Calculated properties

With r²SCAN, we obtain for Zn2Au (Cmcm) a DOS at EF of 0.25 per eV per atom. Calculations on Y2CuInS4 (Cmcm) with r²SCAN yield a conduction-band effective mass of 0.66 m_e. With HSE, we obtain for WTiN2 (P4/mmm) a calculated SOC-corrected band gap of 0.00 eV. Calculations on IrRuGdSi2 (I-4m2) with r²SCAN yield a calculated SOC-corrected band gap of 0.00 eV. Calculations on alpha-SrSiO3 (C2/c) (+3.6% biaxial strain in the (001) plane) with r²SCAN yield a length of lattice vector a of 12.79 angstrom, a b lattice parameter of 7.410 angstrom, a cell length c of 10.66 angstrom, a theoretical density of 3.501 g/cm³, a mean nearest-neighbour (NN) spacing of 1.795 angstrom and a shortest Si nearest-neighbour distance of 1.591 angstrom. When SrSiO3 (C2/c) is measured, a = 12.305, b = 7.129, c = 10.861 Å (single crystal, single-crystal diffraction, on the paper's own axes). When unstrained SrSiO3 (monoclinic, C2/c) is measured, the density is 3.65 g/cm³. Calculations on NbSr5N5 (Pbcm) with r²SCAN yield a conduction-band Fröhlich electron–phonon coupling constant of 1.38, an electron polaron binding energy Ep of 66 meV, an effective mass of the electron polaron of 0.53 m_e and an average longitudinal optical (LO) phonon energy of 47 meV. Calculations on Zr3HfN4 (P4/mmm) with r²SCAN yield a length of lattice vector a of 3.234 angstrom, a cell length c of 9.137 angstrom, a theoretical density of 8.832 g/cm³, a mean nearest-neighbour (NN) spacing of 2.267 angstrom and a shortest interatomic contact of 2.251 angstrom. With r2SCAN + spin-orbit coupling, we obtain for La3PdGa5O14 (P321) a valence-band spin splitting of 0.00 meV and a magnitude of the conduction-band spin splitting of 23 meV. With HSE, we obtain for Zr2CoNaF11 (C2/m) a maximum magnitude of the atomic-sphere moment μ(Co) of 2.67 μB. Calculations on a (10-10) film of Sc3Ru2NiSn3 (about 13 Å thick (on the ordered crystal's own axes)) with LDA yield a D(E) averaged from about 0.2 eV below to about 0.2 eV above EF of 0.824 states/eV per atom. Calculations on amorphous Si59Ca26B15 oxynitride with 39% N with r2SCAN with HSE06's shift (remark: a learned potential made the glass) yield a calculated Tauc band gap of 5.454 eV and a refractive index (633 nm) of 1.735. Calculations on Ca2Ni4InAs3 (P-4m2) with r²SCAN yield a main component Vzz of the EFG tensor at Ca of -1.06 ×10²¹ V/m², a ηQ(Ca) of 0.80, a Ca quadrupolar coupling magnitude of 1.05 MHz, a highest zero-field quadrupole resonance frequency of the Ca nuclei of 0.210 MHz, a main component Vzz of the EFG tensor at In of -14.8 ×10²¹ V/m² and a ηQ(In) of 0.00. Calculations on RhAgRb2H6 (P-3m1) with WC (remark: without LO-TO splitting) yield a highest Γ-point phonon frequency of 1823 cm-1. With r2SCAN+rVV10, we obtain for SnPbCa2TeSe3 (R3m) an E_form of -1.4 eV atom⁻¹. Calculations on Sn2Ni3Mn3 (R3m) with r²SCAN yield a shear modulus of 38.0 GPa, a modulus of elasticity of 104 GPa, a Poisson ratio of 0.36, a theoretical density of 8.44 g/cm³, a bulk modulus of elasticity of 127 GPa and an elastic anisotropy (universal index) of 6.3. With r²SCAN, we obtain for the 119Sn Mössbauer spectrum of Rb3Tl3SnO8 (R-3m) an isomer shift at Sn nuclei (CaSnO3 or SnO2 standard) of 0.34 mm/s, a nuclear quadrupole splitting of Sn of -0.44 mm/s, a main component Vzz of the EFG tensor at Sn of 5.32 ×10²¹ V/m² and a ηQ(Sn) of 0.00.